DFT results

r²SCAN predicts that CsKPdH4 (space group I-4m2) has an energy of formation of -0.33 eV per atom.
r2SCAN+U predicts that CuNiRhF6 (space group P42nm) has an energy of formation of -1.83 eV per atom.
r²SCAN gives Rb4La3PuO8 (space group R-3m) an energy of formation of -2.79 eV per atom.
r2SCAN+rVV10 predicts that C22H12S4 (space group C2/c) has an electrons per atom (filled shells, C 2p) of 3.1, an electrons per atom (filled shells, H 1s) of 0.7, a band centre from the valence band top (filled shells, H 1s) of -6.64 eV, an electrons per atom (filled shells, S 3p) of 3.9 and a band centre from the valence band top (filled shells, S 3p) of -4.23 eV.
r²SCAN gives monoclinic BaCuN (barium copper nitride) (space group C2/c, #15) a wavelength (dip in reflectance) of 450 nm and a reflectance (dip in reflectance) of 24 %.
r²SCAN predicts that Co4NiGa5 (space group P4/mmm) has a volume of 11.7 Å³ per atom.
r²SCAN gives tetragonal ZrP2S6 (space group P4_2/m, #84) a band gap's slope at 300 K of -0.44 meV/K, a band gap's zero point shift of -140 meV, a band gap's shift at 300 K of -219 meV, a band gap's change from 0 to 300 K of -79 meV and a mean electronic permittivity of 5.60.
r2SCAN + SOC gives hole transport in orthorhombic WGe2 (tungsten digermanide) (space group Pnma, #62) (remark: The undoped crystal's own electrons and holes change the coefficient by 10 μV/K or more up to 10²¹ per cm³ at 300 K, up to 10²¹ at 600 K and up to 10²¹ at 900 K, and the second set's often at heavier doping and lower temperature too. Those values hang on the overlap, and on giving electrons and holes the same relaxation time. HSE06 gives these bands no gap) a highest power factor over relaxation time (300 K) of 1.2 ×10¹⁰ W/(m K² s), a highest power factor over relaxation time (600 K) of 3.6 ×10¹⁰ W/(m K² s) and a highest power factor over relaxation time (900 K) of 4.9 ×10¹⁰ W/(m K² s).
r²SCAN predicts that hexagonal Na3Ca3GaP4 (sodium calcium gallium phosphide) (space group P6_3mc, #186) (600 K) has a lattice thermal conductivity of 1.1 W/(m K), an isotopically pure lattice thermal conductivity of 1.1 W/(m K), a lattice thermal conductivity in 100 nm grains of 0.97 W/(m K), a lattice thermal diffusivity of 0.63 mm²/s, an isochoric heat capacity of 1.76 MJ/(m³ K) and a heat capacity weighted anharmonic linewidth percent of frequency of 6.8.
r²SCAN predicts that Nb6FeGa2 (space group P-62m) has a unscreened plasma energy of free electrons of 3.56 eV, a least unscreened plasma energy over polarisations of 2.40 eV, a lowest plasmon of 19.70 eV, a sunlight absorbed by an opaque piece of 40 %, a daylight through a 10 nm film of 18 % and a width of hyperbolic range of 0.00 eV.
GGA-PBEsol predicts that orthorhombic GaInAsSb (space group Pmn2_1, #31) has a lowest optical phonon at the zone centre (negative if imaginary) of 32.84 cm⁻¹, a mean lattice thermal conductivity at 300 K of 8.081 W/(m K) and a mean lattice thermal conductivity at 300 K with a single isotope of each element of 8.124 W/(m K).
HSE predicts that a N interstitial in glassy Si4N2O5 (site average) (remark: this method failed its lab check in oxides; a learned potential made the glass; HSE06 spreads holes too much in silica) has an effective correlation energy U (charge 0) of 1.65 eV and an effective correlation energy U (charge -1) of 0.82 eV.
r2SCAN+U+rVV10 gives trigonal AgV2Br6 (silver vanadium bromide) (space group P-31m, #162) a resistivity times mean free path along worst axis of 326 ×10⁻¹⁶ Ω m² and a spin polarisation of current of 100 %.
r²SCAN predicts that orthorhombic intermetallic La12Ag5In (space group Immm, #71) has a net moment of 0.07 μB per atom.
r2SCAN+rVV10 predicts that trigonal ZrCl (zirconium(I) chloride) (space group P-3m1, #164) has an exfoliation energy of 17.5 meV/Å², an exfoliation energy of 42 meV/atom, a layer states at Fermi level of 0.40 per eV per atom, a layer work function of 4.54 eV and a layer net moment of 0.14 μB per formula unit.
r²SCAN gives Sc2Mg3Ag2 (space group C2/m) an absorption of a small sphere in water (400 to 700 nm) of 23 μm²/μm³ and an absorption of a small sphere in water (700 to 1350 nm) of 6.1 μm²/μm³.
r²SCAN predicts that orthorhombic MgZnZrO4 (magnesium zinc zirconium oxide) (space group Imma, #74) has a distance to the next valence band of 0.00 eV.
r²SCAN gives cubic Ca19Ag8N7 (calcium silver nitride) (space group Fm-3m, #225) a wavelength (dip in reflectance) of 460 nm and a reflectance (dip in reflectance) of 32 %.
r²SCAN predicts that tetragonal intermetallic Hf3NbFe4 (space group P4/mmm, #123) has a nearest neighbours (Nb–Fe) of 2.65 Å and a nearest neighbours (Hf–Fe) of 2.70 Å.
r2SCAN+rVV10 predicts that monoclinic NiIrSe4 (nickel iridium selenide) (space group P2/m, #10) has an elastic constant (C11) of 75.4 GPa, an elastic constant (C12) of 32.1 GPa, an elastic constant (C13) of 41.7 GPa, an elastic constant (C22) of 176 GPa, an elastic constant (C23) of 56.7 GPa and an elastic constant (C33) of 183 GPa.
r²SCAN predicts that orthorhombic intermetallic ZrCu2Ga3 (space group Cmmm, #65) has a states at the Fermi level per eV per atom of its element (Zr 4d) of 0.74, a states at the Fermi level per eV per atom of its element (Cu 3d) of 0.12, a states at the Fermi level per eV per atom of its element (Ga 4s) of 0.036 and a states at the Fermi level per eV per atom of its element (Ga 4p) of 0.23.
r2SCAN+rVV10 gives the trigonal ordered Mg0.2Hg0.8Te (11-21) surface (space group P3m1, #156) a surface energy of 0.29 J/m².
r²SCAN predicts that a H interstitial defect in tetragonal ScRh18Zn10B8 (scandium rhodium zinc boride) (space group P4/mbm, #127) has a binding energy of one added H atom of 0.05 eV, a volume that one added H atom takes up of 3.6 Å³ and a change of the cell's net moment with one H atom added of 0.00 μB.
r²SCAN predicts that tetragonal intermetallic Ta6RuRh (space group I4/mmm, #139) has a width of hyperbolic range of 0.00 eV and a mean interband ε2 from 800 to 2500 nm of 57.
HSE06+D3 predicts that (NO)(BF4) (space group P212121) has a net moment of 0.00 μB per atom.
r²SCAN gives monoclinic intermetallic Sc8Co2Ru (space group C2/m, #12) an interband ε2 (0.5 eV) of 46, an interband ε2 (0.75 eV) of 31, an interband ε2 (1 eV) of 21, an interband ε2 (1.25 eV) of 21, an interband ε2 (1.5 eV) of 22 and an interband ε2 (2 eV) of 19.
GGA-PBEsol gives SrAgP (space group P63/mmc) a volume of 22.5 Å³ per atom. As measured, SrAgP (P63/mmc) has a volume of 23.09 Å³/atom (diffraction).
r²SCAN predicts that the P 2p core level of Ga4AsP3 (space group P-43m) (reference: CoP, in space group 62) has a binding energy from the valence band top of 128.06 eV, a binding energy shift of -1.44 eV, an initial state part of the shift of -1.89 eV and a screening part of the shift of 0.44 eV.
r2SCAN+U+rVV10 shifted to the HSE06 gap gives monoclinic HgFeCl2 (mercury iron chloride) (space group C2/m, #12) a computed onset above band gap of 1.12 eV, an onset of direct absorption at 10 per μm of 2.62 eV, a direct absorption at 589 nm of 0.79 per μm and an efficiency of an ideal solar cell 0.5 μm thick by direct absorption of 8.3 %.
r²SCAN predicts that trigonal BaCaAg2P2 (barium calcium silver phosphide) (space group P-3m1, #164) has an isochoric specific heat at 298 K of 0.313 J/(g K).
HSE gives orthorhombic IrGaSi (iridium gallium silicide) (space group Cmce, #64) a computed least direct gap of 0.43 eV.
DFT-LDA predicts that Mo2BC (space group Cmcm) has a volume of 10.0 Å³ per atom.